First-principles data

1. orthorhombic Hf3 N8 Pb3 (Imm2, No. 44), on the lattice of Zr3Hf3N8: DFT-r2SCAN calculated band gap 0.63 eV
2. scheelite-type yttrium tantalate: DFT-HSE06 calculated least direct gap 6.36 eV; vs observed: YTaO4 (C2/c): optical gap 5.0 eV (single crystal, absorption edge from Tauc plots of polarized transmittance)
3. α-zirconium nitride bromide(001) slab: HSE06, with the vacuum from r2SCAN+rVV10 surface ionisation energy by HSE06 at the most stable face 7.04 eV, surface electron affinity by HSE06 4.13 eV
4. tetragonal sodium tetrachlorogallate (I-42m, No. 121): r2SCAN, of the electrons alone, at long wavelengths birefringence 0.006, refractive index 1.625